{"formula": "Nb3Au", "sg": "Pm-3n", "xc": "optB88-vdW", "ΔHf [eV atom⁻¹]": -0.10}
{"formula": "MoRhPt", "sg": "Imm2", "xc": "r²SCAN", "absorption cross section per unit volume of a small sphere in water from 400 to 700 nm [μm²/μm³]": 6.1, "absorption cross section per unit volume of a small sphere in water from 700 to 1350 nm [μm²/μm³]": 2.6}
{"formula": "A15 Nb3Ir", "xc": "r²SCAN", "per-atom electron population of the occupied Nb(4d) states": 4.2, "centre of gravity of the occupied Nb 4d states with respect to the Fermi energy [eV]": -2.47, "per-atom electron population of the occupied Ir(5d) states": 7.7, "centre of gravity of the occupied Ir 5d states with respect to the Fermi energy [eV]": -3.60}
{"formula": "Ba4SnP", "sg": "P4/mmm", "xc": "r²SCAN", "ωp [eV]": 1.54, "root-mean-square Fermi velocity [×10⁵ m/s]": 3.83, "ρ0λ product [×10⁻¹⁶ Ω m²]": 86.6, "ħω_p,min [eV]": 1.42, "ωp,max [eV]": 1.76, "best-axis ρλ [×10⁻¹⁶ Ω m²]": 72.2}
{"formula": "Sr2Ru4Ge2AsP", "sg": "Amm2", "xc": "rev-vdW-DF2", "remark": "doubtful", "DOS near EF (about ±0.2 eV) [states/eV per atom]": 0.449}
{"formula": "MgCr2O7", "sg": "P21", "xc": "r²SCAN", "ΔE_hull [meV atom⁻¹]": 54, "atomization energy per atom [eV atom⁻¹]": 4.84, "density ρ [g/cc]": 2.78}
{"formula": "Zr2Pt2InSb", "sg": "I-42d", "case": "holes", "xc": "r2SCAN + SOC", "remark": "The undoped crystal's own electrons and holes change the coefficient by 10 μV/K or more up to 10¹⁹ per cm³ at 900 K, and the second set's often at heavier doping and lower temperature too. Those values hang on the gap, and on giving electrons and holes the same relaxation time. HSE06 gives these bands a gap of 1.16 eV", "900 K Seebeck coefficient when doped to 1e+18 carriers per cubic centimeter [μV K⁻¹]": 262, "900 K Seebeck coefficient when doped to 1e+19 carriers per cubic centimeter [μV K⁻¹]": 494, "900 K Seebeck coefficient when doped to 1e+20 carriers per cubic centimeter [μV K⁻¹]": 309, "900 K Seebeck coefficient when doped to 1e+21 carriers per cubic centimeter [μV K⁻¹]": 130}
{"formula": "ZnGa2O4", "sg": "Fd-3m", "case": "temperature: 300", "measured": "thermal conductivity = 22.1 W/(m K) (spinel, single crystal, 298 K)", "xc": "Boltzmann equation in PET-OMat, on a structure that the potential relaxed and DFT didn't", "relative weight of the Wigner coherence term in κ_lat at room temperature (BTE with an ML interatomic potential) [%]": 4.00, "proportion of heat-carrying phonon scattering due to 4-phonon interactions at room temperature (Peierls-Boltzmann equation, machine-learning force field) [%]": 4.0, "phonon mean-free-path at a normalised accumulated thermal conductivity of 0.5 at room temperature (Peierls–Boltzmann equation, ML interatomic potential) [nm]": 108.4, "lattice thermal conductivity κa at room temperature (Boltzmann transport, ML potential) [W/(m K)]": 18.53, "κL along b at room temperature (BTE, MLIP) [W/(m K)]": 18.53, "c-axis κ_lat at room temperature from Boltzmann transport with a machine-learned force field [W/(m K)]": 18.53}
{"formula": "Ti3BiTe", "sg": "P21/m", "xc": "r²SCAN", "per-atom electron population of the occupied Te(5s) states": 1.7, "centre of gravity of the occupied Te 5s states with respect to the Fermi energy [eV]": -12.46, "per-atom electron population of the occupied Te(5p) states": 4.5, "centre of gravity of the occupied Te 5p states with respect to the Fermi energy [eV]": -4.17}
{"formula": "non-crystalline silicon-oxygen (33.3 at.% Si and 66.7 at.% O)", "case": "Ca_Si defect, arithmetic mean over sites", "xc": "HSE", "remark": "this method missed its lab check; a learned potential made the glass; HSE06 spreads holes too much in silica; only 2 of 6 sites gave a value", "vertical level position in the gap measured from EV, charge change 0 to -1 [eV]": 7.66, "unrelaxed charge transition level, energy below E_CBM, 0 → -1 in the 0 geometry [eV]": -0.19}
{"formula": "KLiAl2I8", "sg": "P-3", "xc": "r2SCAN+rVV10", "EFG asymmetry (Al)": 0.00, "magnitude of the Al quadrupole coupling constant [MHz]": 0.653, "highest zero-field quadrupole resonance frequency of the Al nuclei [MHz]": 0.196}
{"formula": "KZr4Te8", "sg": "R-3m", "xc": "r2SCAN+rVV10", "mean atomic volume [Å^3/atom]": 36.4}
{"formula": "mitrofanovite Pt3Te4", "measured": "band gap = 0 eV (trigonal layered mitrofanovite, metallic, no gap)", "xc": "HSE", "calculated band gap [eV]": 0.00}
{"formula": "As2PTe3", "sg": "P-3m1", "xc": "MS0", "remark": "doubtful: it includes the strain energy of another functional's geometry", "ΔHf [eV atom⁻¹]": 0.11}
{"formula": "Y3O3Se", "sg": "R-3", "case": "calculated at 600 K", "xc": "r²SCAN", "κph ∥ a [W/(m K)]": 5.2, "b-axis lattice thermal conductivity [W/(m K)]": 5.2, "c-axis phonon thermal conductivity kph [W/(m K)]": 3.9}
{"formula": "Ta6W", "sg": "C2/m", "case": "(010)-plane biaxial strain: +3%", "xc": "r²SCAN", "mean atomic volume [Å^3/atom]": 18.2}
{"formula": "BSi2P", "sg": "I-42d", "xc": "HSE", "calculated maximum gap around the Fermi energy [eV]": 0.938, "calculated electronic gap between occupied and empty levels [eV]": 0.938}
{"formula": "GaN", "case": "+2.4% uniaxial deformation along [1-100]", "measured": "unstrained GaN (P63mc): volume = 11.52 Å³/atom (diffraction)", "xc": "PET-MAD-S 1.6 (machine-learned potential)", "mean atomic volume [Å^3/atom]": 11.5}
{"formula": "Na2C2O4N8·3H2O", "sg": "C2", "xc": "r²SCAN", "elastic tensor component C44 [GPa]": 3.9, "elastic tensor component C55 [GPa]": 8.8, "elastic tensor component C66 [GPa]": 16.3, "elastic tensor component C15 [GPa]": -8.8, "elastic tensor component C25 [GPa]": -3.6, "elastic tensor component C35 [GPa]": 0.2}
{"formula": "ordered CaBr1.5Cl0.5", "sg": "C2/m", "xc": "r2SCAN+rVV10", "ΔHf [eV atom⁻¹]": -2.42}
{"formula": "AgAu3Zn2", "sg": "Cmmm", "xc": "r²SCAN", "ρλ figure of merit along the worst transport axis [×10⁻¹⁶ Ω m²]": 11.2}
{"formula": "Cs3Sr2Br7", "sg": "I4/mmm", "xc": "r2SCAN+rVV10", "energy separation between the two highest valence bands [eV]": 0.00}
{"formula": "GaPoBr", "sg": "P21/c", "case": "Br_Po defect", "xc": "r2SCAN+rVV10 with HSE06 band edges", "number of unpaired electrons (q = +1)": 0.00, "number of unpaired electrons (q = 0)": 1, "number of unpaired electrons (q = -1)": 0.00}
{"formula": "beta-NaFeO2", "case": "calculated at 600 K", "xc": "r2SCAN+U", "κL [W/(m K)]": 3.9, "isotope-pure lattice thermal conductivity (LTC) [W/(m K)]": 3.9, "polycrystalline lattice thermal conductivity (100 nm grain size) [W/(m K)]": 3.1, "thermal diffusivity of the lattice [mm²/s]": 1.4, "ρc_v [MJ/(m³ K)]": 2.85, "heat-capacity-weighted phonon–phonon linewidth in per cent of frequency": 4.4}
{"formula": "InPO4", "sg": "I41/amd", "xc": "r2SCAN + SOC", "SOC-induced valence-band spin splitting [meV]": 0.00, "valence-band spin-splitting strength αv [eV Å]": 0.00, "spin splitting of the conduction band [meV]": 0.00, "conduction band spin splitting parameter αc [eV Å]": 0.00}
{"formula": "MgGeO3", "sg": "P21/m", "case": "-3% uniaxial deformation along [010]", "xc": "HSE06+D3", "maximum first-shell bond length around germanium [Å]": 1.760, "mean transverse strain ε_trans [%]": 0.415}
{"formula": "Ca2Au6In3", "sg": "Cmmm", "xc": "r²SCAN", "width of the hyperbolic region [eV]": 0.00, "average imaginary part of the interband relative permittivity (800–2500 nm)": 43}
{"formula": "Cd2Sn2As3P", "sg": "C2", "case": "holes", "xc": "HSE06 + SOC", "600 K Seebeck coefficient when doped to 1e+18 carriers per cubic centimeter [μV K⁻¹]": 527, "600 K Seebeck coefficient when doped to 1e+19 carriers per cubic centimeter [μV K⁻¹]": 347, "600 K Seebeck coefficient when doped to 1e+20 carriers per cubic centimeter [μV K⁻¹]": 184, "600 K Seebeck coefficient when doped to 1e+21 carriers per cubic centimeter [μV K⁻¹]": 77}
{"formula": "MgTi2N3", "sg": "Immm", "xc": "r²SCAN", "bulk modulus B [GPa]": 250}
{"formula": "Nb2NiGe", "sg": "P21/m", "xc": "r²SCAN", "elastic tensor component C11 [GPa]": 348, "elastic tensor component C12 [GPa]": 143, "elastic tensor component C13 [GPa]": 138, "elastic tensor component C22 [GPa]": 291, "elastic tensor component C23 [GPa]": 156, "elastic tensor component C33 [GPa]": 263}
{"formula": "Rb2ZrTe3O12", "sg": "R-3m", "xc": "r²SCAN", "per-atom electron population of the occupied Rb(4p) states": 6.0, "VBM-referenced center of mass of the occupied Rb 4p partial DOS [eV]": -8.56, "per-atom electron population of the occupied Zr(4d) states": 1.8, "VBM-referenced center of mass of the occupied Zr 4d partial DOS [eV]": -3.04, "per-atom electron population of the occupied Te(5s) states": 0.6, "VBM-referenced center of mass of the occupied Te 5s partial DOS [eV]": -9.65}
{"formula": "Ni(111) on Al2SiO5(101) (andalusite structure)", "xc": "r2SCAN+rVV10 with HSE06 band edges", "electron barrier height [eV]": 3.12}